First-principles data

- Ca3Pt7Si4 (C2/m), compare: mixture: LDA against the same mixture relaxed again E(compound) − E(competing-phase mixture) in DFT-LDA 10 meV atom⁻¹
- Mg2PoTe (I-42d): HSE06+D3 calculated minimum vertical gap between the valence and conduction bands 2.70 eV, mass per unit volume 4.78 g/cc
- Sc$_{6}$WO$_{12}$ (R$\bar{3}$): SevenNet-0 (machine-learned potential) volume per atom 12 Å³/atom; vs experimental value: volume 11.64 Å³/atom (diffraction)
- Ca$_{2}$HfSnO$_{6}$ (P2$_{1}$/c), mobile electrons: r2SCAN + SOC thermopower at room temperature for a doping level of 1e+18 cm⁻³ -490 uV/K, thermopower at room temperature for a doping level of 1e+19 cm⁻³ -299 uV/K, thermopower at room temperature for a doping level of 1e+20 cm⁻³ -145 uV/K, thermopower at room temperature for a doping level of 1e+21 cm⁻³ -50 uV/K
- MnPS$_{4}$ (P$\bar{1}$): r2SCAN+rVV10 shortest P–S bond length 2.04 Å, shortest Mn–S bond length 2.33 Å
- manganese gallium oxide (MnGa$_{2}$O$_{4}$) (C2/m): r2SCAN+U hole effective mass at 4° from the normal to the bc plane 1.9 m_e, hole effective mass along b 2.6 m_e, m$_{h}$* (4° from c) 4.4 m_e
- La6P3TeS2 (C2/m): r2SCAN+rVV10 shear modulus μ 43.2 GPa, tensile modulus 109 GPa, ν 0.26, mass per unit volume 5.55 g/cc, bulk modulus of elasticity 76.3 GPa, universal anisotropy index A^U 1.4
- PbZnTe$_{2}$ (R3m), nanosheet, 1 layer: r2SCAN+D3(BJ) energy of cleavage 0.3 J m⁻²
- Rb$_{3}$CaF$_{6}$ (P$\bar{1}$): r2SCAN shifted to the HSE06 gap calculated energy difference ΔE (absorption onset minus band gap) 0.13 eV, photon energy hν at the 10 per micron onset of direct absorption 2.68 eV, direct absorption coefficient at 589 nm 0.00 per μm, ideal solar cell efficiency for a 0.5 μm thick absorber with direct absorption only 9.3 %
- Tb$_{5}$AsSe$_{5}$ (C2/m): r2SCAN+rVV10 volume per atom 26 Å³/atom
- monoclinic hafnium(IV) oxide, yttrium dopant on a hafnium site neighboring a tungsten dopant on a hafnium site: HSE E(+/0) - E$_{VBM}$ 3.05 eV, E$_{CBM}$ - E(+/0) 2.64 eV, E(0/-) - E$_{VBM}$ 3.71 eV, E$_{CBM}$ - E(0/-) 1.98 eV, E(-/2-) - E$_{VBM}$ 5.16 eV, E$_{CBM}$ - E(-/2-) 0.53 eV
- NbCrGe (P-62m): GGA-PBEsol calculated E$_{g}$ 0.0 eV
- Ca$_{3}$Al$_{2}$N$_{4}$ (C2/c): G0W0 from HSE06 min. E$_{g}$^dir (G0W0, HSE06 start) 4.70 eV, G0W0 offset of the lowest direct gap above the band gap (HSE06 starting point) 0.00 eV
- BeTe(110) (F$\bar{4}$3m)/Si$_{3}$Ge(112) (P$\bar{4}$m2) [diamond structure (110)] junction: HSE (remark: not checked against measurements) band offset VBM(film) − VBM(substrate) -0.50 eV, band offset CBM(film) − CBM(substrate) 1.04 eV
- MnF2·2H2O (C2/m): r2SCAN+U+rVV10 formation energy from the elements -1.7 eV per atom
- NbMo$_{2}$Ir (Ama2): r2SCAN+SOC density of states within about 0.4 eV of the Fermi energy 0.956 states/eV per atom
- La2Cu2O5 (C2/c): r2SCAN+U formation energy from the elements -2.4 eV per atom
- amorphous LaPO4 on 4H-SiC: r2SCAN with hybrid band edges (remark: a learned potential made the glass) valence band discontinuity (barrier for holes) 1.899 eV
- LaIr$_{2}$Si (I4$_{1}$/amd): r²SCAN real part of the dielectric constant at a wavelength of 633 nm 6.3, imaginary part of the dielectric constant at a wavelength of 633 nm 23
- β-AlIn$_{0.25}$Ga$_{0.75}$O$_{3}$–β-Al$_{0.75}$Ga$_{1.25}$O$_{3}$ heterointerface on β-Ga$_{2}$O$_{3}$(001): a dielectric-dependent hybrid + SOC band offset CBM(second layer) − CBM(first layer) 0.103 eV, calculated band gap of the first layer 5.706 eV, calculated band gap of the second layer 5.714 eV
- Rh$_{2}$SnSb (Pmn2$_{1}$): r²SCAN CIELAB lightness L* 77, CIELAB a* (+ red, − green) 0.00, CIE b* 5, C* (CIELAB color) 5
- BaAg$_{2}$SnTe$_{3}$S (P1): r2SCAN and r2SCAN+rVV10 static dielectric constant ε$_{0}$ 14
- Y$_{3}$Ir (Cmcm): r²SCAN ω$_{p}$ 2.37 eV, Fermi velocity v$_{F}$ (rms) 2.57 ×10⁵ m/s, ρλ 24.4 ×10⁻¹⁶ Ω m², lowest Drude plasma frequency 2.22 eV, largest principal plasma frequency 2.54 eV, resistivity–mean free path product along the best axis 21.1 ×10⁻¹⁶ Ω m²
- HgCdO$_{2}$ (C2/m), lanthanum dopant on a mercury site, in equilibrium with the phases into which the crystal would decompose: r2SCAN with HSE06 band edges (remark: further charges may be stable; The perfect crystal gains by a distortion that a defect or a carrier set off in the larger supercell, so it is probably unstable at 0 K, and these numbers are for the undistorted form) formation energy E$_{f}$ of the defect with charge 0 for a Fermi level at the top of the valence band 3.24 eV